Simulation summary

Task: estimate the r2SCAN+rVV10 with HSE06 band edges result for a Nb substitutional on Sn (Nb_Sn) in 1T-stannic selenide (growth conditions giving the lowest defect formation energy).
Answer: formation energy (charge +1, Fermi level at VBM) 0.05 eV, formation energy (charge 0, Fermi level at VBM) 0.75 eV and formation energy (charge -1, Fermi level at VBM) 1.98 eV

Q: What does r2SCAN+U give for Mo2ScNa3O6 [C2/m, monoclinic]?
A: The energy above the hull (EAH) is 0.0 meV atom⁻¹ and the density is 4.77 g/cm^3.

Q: What does r2SCAN give for InTiCo2 [Fm-3m, cubic]?
A: The 3d-projected local density of states at the Fermi level per eV per cobalt atom is 0.28, the 3d-projected local density of states at the Fermi level per eV per titanium atom is 0.36, the 5s-projected local density of states at the Fermi level per eV per indium atom is 0.008 and the 5p-projected local density of states at the Fermi level per eV per indium atom is 0.15.

Task: estimate the r2SCAN+rVV10 result for C7H7N3O [P2_1/c, monoclinic].
Answer: number of electrons in occupied 2p states per N atom 3.1 and band center ε_2p − E_VBM of occupied N states -4.36 eV

Q: What does r2SCAN with HSE06 band edges give for an Y interstitial (Y_i) in yttrium(III) fluoride (YF3) [P-3c1, trigonal]?
A: The transition level ε(+3/+2) measured from the VBM is 6.94 eV, the transition level ε(+3/+2) measured down from the CBM is 3.08 eV, the transition level ε(+2/+1) measured from the VBM is 7.29 eV, the transition level ε(+2/+1) measured down from the CBM is 2.73 eV, the transition level ε(+1/0) measured from the VBM is 8.25 eV and the transition level ε(+1/0) measured down from the CBM is 1.77 eV.

Task: estimate the PBEsol result for a (100)-cut slab of La2MgP2 (≈12-Å-thick layer, indices in the ordered crystal's lattice basis).
Answer: cell parameter a 3.987 Å, unit-cell parameter b 7.656 Å, mean nearest-neighbor separation 2.813 Å and distance between the outermost atomic planes 10.01 Å

Task: estimate the r2SCAN + SOC result for SnMn2Zr2 [Cmmm, orthorhombic].
Answer: magnetocrystalline anisotropy K 0.33 MJ/m³ and MAE 0.10 meV per magnetic atom

Q: What does r2SCAN+rVV10 shifted to the HSE06 gap give for Se2S [P21]?
A: The index of refraction along b at a wavelength of 589 nm is 2.63, the n(589 nm) nearly ⊥ bc is 3.08 and the n at 589 nm along the indicatrix axis 3° from the crystallographic c axis is 3.66.

Task: estimate the r2SCAN result for Li8LuO6 [R-3].
Answer: electronic density of states at the Fermi level N(EF) 0.44 per eV per atom

Q: What does r2SCAN give for PtMgCa2O6 [P2_1/c, monoclinic]?
A: The logarithmic volume derivative of the magnetic moment is 0.11 and the bulk modulus of elasticity is 145 GPa.

Q: What does r2SCAN give for AlNb2C MAX phase (at a temperature of 300 K) (remark: metallic, and in good metals electrons carry most of the heat; the lattice part leaves out scattering by electrons, so may be too high)?
A: The electron thermal conductivity ke at 300 K (WF law) is 45 W/(m K), the lattice thermal conductivity κL in the a direction is 50 W/(m K), the phonon thermal conductivity along b is 50 W/(m K) and the κL along c is 27 W/(m K).
Experimentally, it has a thermal conductivity of 23 W/(m K) (298 K) and a thermal conductivity of 29 W/(m K) (298 K).

Q: What does r2SCAN give for CuBa2GeSi2 [Fmmm, orthorhombic]?
A: The absolute value of the nuclear quadrupole coupling constant of germanium is 26.7 MHz, the highest ν_NQR(Ge) is 4.44 MHz, the principal EFG component Vzz at the Si site is 2.43 ×10²¹ V/m² and the electric field gradient asymmetry η at the silicon nucleus is 0.31.

Q: What does r2SCAN+rVV10 give for PuBr5Cl [Cm]?
A: The maximum sphere-projected spin moment is 3.99 Bohr magnetons.

Q: What does r2SCAN give for AlAuNbTi [Pmmm, orthorhombic]?
A: The ε2^inter(3 eV) is 14 and the ε2^inter(5 eV) is 7.5.

Q: What does r2SCAN+D3(BJ) give for TiHf2Se6 [R-3, rhombohedral]?
A: The frequency of the lowest Γ-point optical mode (negative values denote imaginary frequencies) is 57.50 cm^-1.

Task: estimate the r2SCAN with HSE06 band edges result for a Cl substitutional on O (Cl_O) in V2Te2O9 [P2_1/c, monoclinic] (4e site (0.19, 0.64, 0.95)).
Answer: emission FWHM at 300 K for hole capture in charge state 0 0.54 eV

Task: estimate the HSE06 result for the PdCo2Ti2(101) surface [P4/mbm, tetragonal] (slab thickness = 9.3 Å).
Answer: work function 3.8 eV

Q: What does r2SCAN give for Ba2ZnNpO6 [Fm-3m]?
A: The shortest Np–O distance is 2.06 Å, the shortest Zn–O distance is 2.12 Å and the shortest Ba–O distance is 2.96 Å.

Q: What does HSE06 give for PbNiHf [F-43m, cubic]?
A: The calculated lowest direct bandgap is 1.52 eV and the calculated lowest direct bandgap including spin-orbit interaction is 1.01 eV.

Q: What does r2SCAN give for Zr2NaN3 [P-3m1, trigonal]?
A: The shear elastic modulus is 89 GPa and the Young's modulus is 220 GPa.

Q: What does HSE06 give for the complex formed by the O vacancy and a Ge substitutional on Zr (V_O–Ge_Zr) in baddeleyite (zirconium(IV) oxide)?
A: The spin magnetic moment in the +2 charge state is 0 Bohr magnetons, the spin magnetic moment in the 0 charge state is 0 Bohr magnetons, the spin magnetic moment in the -1 charge state is 1 Bohr magnetons and the spin magnetic moment in the -2 charge state is 0 Bohr magnetons.

Task: estimate the PBEsol, with HSE06's band energies result for Rb2TiTeO6 [R3].
Answer: acoustic scattering fraction of the p-type resistivity ρac/ρ (nearest 5%) 5 %, hole momentum relaxation time 1 fs, c-axis hole mobility (tetragonal, trigonal or hexagonal crystal) 0.0 cm2/V·s, mobility of holes along the most favourable axis, computed using full matrix elements 0.0 cm2/V·s, absolute value of the Seebeck coefficient S at p = 10¹⁸ cm⁻³ (p-type, same model) 790 μV K⁻¹ and hole density-of-states effective mass (HSE06 bands) 18.87 mₑ

Task: estimate the HSE06 + SOC result for MgSiAsP [I212121].
Answer: S (undoped, 900 K) -437 μV K⁻¹

Task: estimate the r2SCAN result for LaCa2Si4 [Immm, orthorhombic].
Answer: formation enthalpy -0.6 eV per atom

Task: estimate the r2SCAN+rVV10 shifted to the HSE06 gap result for CuAg4Cl5 [R3m, rhombohedral].
Answer: calculated energy difference ΔE (absorption onset minus band gap) 0.04 eV, lowest photon energy with direct absorption coefficient α_dir ≥ 10 μm⁻¹ 4.35 eV, direct-transition absorption coefficient α(589 nm) 1.8 per μm and photovoltaic efficiency limit of a 0.5 μm film from direct optical transitions 23.5 %

Task: estimate the MS1 result for TaBa2ScO6 [Amm2, orthorhombic] (at the lattice parameters of ScPb2TaO6).
Answer: calculated Eg (direct) 2.419 eV
In experiments on unstrained TaBa2ScO6 (Fm-3m), the band gap is 4.66 eV (powder, diffuse reflectance).

Q: What does the study of a defect in DD-RSH-CAM (with r2SCAN+rVV10's lattice and size correction) give for interstitial H (H_i) in hexagonal dilithium peroxide [P6_3/mmc, hexagonal]?
A: The defect acceptor level above the VBM (DD-RSH-CAM) is 2.92 eV, the DD-RSH-CAM energy separation between the deepest defect level and the nearer of the VBM and CBM is 2.92 eV, the depth of the hydrogen interstitial donor level below the conduction band edge, from DD-RSH-CAM is 5.97 eV and the DD-RSH-CAM formation energy of H_i⁺ at the VBM referenced to H2 gas is -1.73 eV.

Task: estimate the r2SCAN result for Y2AuGe [Amm2].
Answer: absorption cross section per unit volume of a small sphere in water from 400 to 700 nm 19 μm²/μm³ and absorption cross section per unit volume of a small sphere in water from 700 to 1350 nm 6.0 μm²/μm³

Q: What does r2SCAN + SOC give for NaCaVF6 [P42nm]?
A: The orbital magnetic moment of vanadium with spins along c is -0.040 Bohr magnetons and the orbital moment of V for a-axis magnetisation is -0.032 Bohr magnetons.

Q: What does r2SCAN give for AlNaP [C2/m, monoclinic]?
A: The absolute value of the nuclear quadrupole coupling constant of aluminum is 8.57 MHz, the highest ν_NQR(Al) is 2.51 MHz, the principal EFG component Vzz at the P site is -1.08 ×10²¹ V/m² and the electric field gradient asymmetry η at the phosphorus nucleus is 0.37.

Task: estimate the r2SCAN result for GaNa5Ge2 [P2_1/m, monoclinic].
Answer: C44 6.3 GPa, C55 16.5 GPa, C66 9.7 GPa, C15 2.1 GPa, C25 -2.6 GPa and C35 8.7 GPa

Task: estimate the r2SCAN result for the Mo3KCsO10(001) surface [P-1, triclinic] (O termination above Cs, from the bulk band edges).
Answer: surface electron affinity χ 3.1 eV